Computed values

Within vdW-DF-cx, AgAlSe₂ (R3m, No. 160) is found to have a volume of 26 Å³ per atom. In experiments on AgAlSe2 (I-42d), the volume is 23.83 Å³/atom (diffraction).
BaZnW₂Te₆ (P-1, No. 2) was studied in r²SCAN, where its volume equals 32 Å³ per atom.
Within r²SCAN, FeCu3Al6 (P3m1) is found to have a volume of 14 Å³ per atom.
Cd₅TeSe₄ (P3m1, No. 156) was studied in r2SCAN+rVV10, where its volume equals 30 Å³ per atom.